DFT results

* MgRuSi (Pnma): r2SCAN single-crystal elastic constant C44 79.6 GPa, single-crystal elastic constant C55 55.0 GPa, single-crystal elastic constant C66 61.4 GPa
* LaV3O9 (P21/m): r2SCAN single-crystal elastic constant C46 -15.4 GPa
* CaAuAl₄ (Cmcm): r2SCAN single-crystal elastic constant C44 46.5 GPa, single-crystal elastic constant C55 62.0 GPa, single-crystal elastic constant C66 45.7 GPa
* RhGaAl₂ (Cmcm): r2SCAN single-crystal elastic constant C11 119 GPa, single-crystal elastic constant C12 103 GPa, single-crystal elastic constant C13 95.5 GPa, single-crystal elastic constant C22 291 GPa, single-crystal elastic constant C23 94.0 GPa, single-crystal elastic constant C33 199 GPa
* Li₄Zn(NH₂)₆ (C222₁): r2SCAN single-crystal elastic constant C11 37.8 GPa, single-crystal elastic constant C12 11.0 GPa, single-crystal elastic constant C13 9.9 GPa, single-crystal elastic constant C22 61.8 GPa, single-crystal elastic constant C23 12.1 GPa, single-crystal elastic constant C33 40.0 GPa
* Zr4PdC2 (Cmcm): r2SCAN single-crystal elastic constant C44 81.3 GPa, single-crystal elastic constant C55 90.5 GPa, single-crystal elastic constant C66 106 GPa
* AgMoF₆ (P1̄): r2SCAN+U single-crystal elastic constant C24 3.8 GPa, single-crystal elastic constant C25 -3.8 GPa, single-crystal elastic constant C26 0.5 GPa, single-crystal elastic constant C34 -0.8 GPa, single-crystal elastic constant C35 0.6 GPa, single-crystal elastic constant C36 -0.1 GPa
* Bi5Rh2O12 (C2/m): r2SCAN single-crystal elastic constant C44 44.4 GPa, single-crystal elastic constant C55 45.9 GPa, single-crystal elastic constant C66 51.6 GPa, single-crystal elastic constant C15 14.3 GPa, single-crystal elastic constant C25 -2.6 GPa, single-crystal elastic constant C35 -7.4 GPa
* Sr₂LaGaSe₅ (Cmc2₁): r2SCAN+rVV10 single-crystal elastic constant C44 18.0 GPa, single-crystal elastic constant C55 36.5 GPa, single-crystal elastic constant C66 23.9 GPa
* α-zirconium: r2SCAN single-crystal elastic constant C11 154 GPa, single-crystal elastic constant C12 63.4 GPa, single-crystal elastic constant C13 63.6 GPa, single-crystal elastic constant C33 169 GPa, single-crystal elastic constant C44 33.8 GPa; vs measured: C11 = 143.4 GPa (single crystal, ultrasonic), C12 = 72.8 GPa (single crystal, ultrasonic), C13 = 65.88 GPa (hcp, single crystal, 298 K), C33 = 164.8 GPa (single crystal, ultrasonic), C44 = 33.4 GPa (single crystal)
* Sr₃CuPtO₆ (C2/c): r2SCAN single-crystal elastic constant C11 166 GPa, single-crystal elastic constant C12 79.9 GPa, single-crystal elastic constant C13 80.0 GPa, single-crystal elastic constant C22 163 GPa, single-crystal elastic constant C23 58.3 GPa, single-crystal elastic constant C33 207 GPa